Simulation summary

As measured, unstrained ZnS (P63mc) has an electron mass of 0.28 m_e (experimental value quoted from Madelung's 1992 compilation). wurtzite ZnS (P63mc) (-1% biaxial strain in the (0001) plane) was studied in PBEsol, where its electron effective mass equals 0.18 m_e. Within HSEsol, Mg2SiSe4 (I-4) is found to have a computed band gap of 3.18 eV. Within r2SCAN, spinel LiCo2O4 is found to have a lowest plasma frequency of any direction of 1.28 eV, a highest plasma frequency of any direction of 1.28 eV, a root-mean-square Fermi velocity of 0.92 10⁵ m/s, a resistivity times mean free path of 30.4 10⁻¹⁶ Ω m², a resistivity times mean free path, along the best axis of 30.4 10⁻¹⁶ Ω m² and a resistivity times mean free path, along the worst axis of 30.4 10⁻¹⁶ Ω m². TlFeSe2 (I-4m2) was studied in r2SCAN, where its magnetic moment equals 0.00 μB/atom. Within r2SCAN, RbPd2PbBi (Cmcm) (without spin polarization) is found to have a formation energy of -0.31 eV/atom. Within r2SCAN, half-Heusler MgCuSb (F-43m) is found to have a formation energy of -0.34 eV/atom. Li3YSb2 (P-3m1) was studied in r2SCAN, where its magnetic moment equals 0.00 μB/atom. L12 LuAl3 (Pm-3m) was studied in PET-OMat-S (machine-learned potential), where its formation energy equals -0.38 eV/atom. LiSbP2Se6 (P21/c) was studied in r²SCAN+rVV10, where its computed least direct gap equals 1.81 eV. Within PET-OMat-S (machine-learned potential), half-Heusler TiNiGe (F-43m) is found to have a lowest optical phonon at the zone centre (negative if imaginary) of 235.1 cm⁻¹, a mean lattice thermal conductivity at 300 K of 19.41 W/(m K) and a mean lattice thermal conductivity at 300 K with a single isotope of each element of 21.45 W/(m K). Measurements on K2Mg2(SO4)3 (P213) find a linear thermal expansion coefficient of 13 10⁻⁶/K (langbeinite, 298 K). K2Mg2(SO4)3 (P213) was studied in r2SCAN, where its mean linear thermal expansion at 300 K in the full quasi-harmonic approximation by r2SCAN equals 14.0 10⁻⁶/K and its share of the positive part of the expansion at 300 K that modes with a negative Grüneisen parameter cancel, by r2SCAN equals 5 %. BaPt (Fm-3m) was studied in PBE, where its density equals 8.31 g/cm³, its energy above competing phases equals 148 meV/atom and its cohesive energy equals 4.36 eV/atom.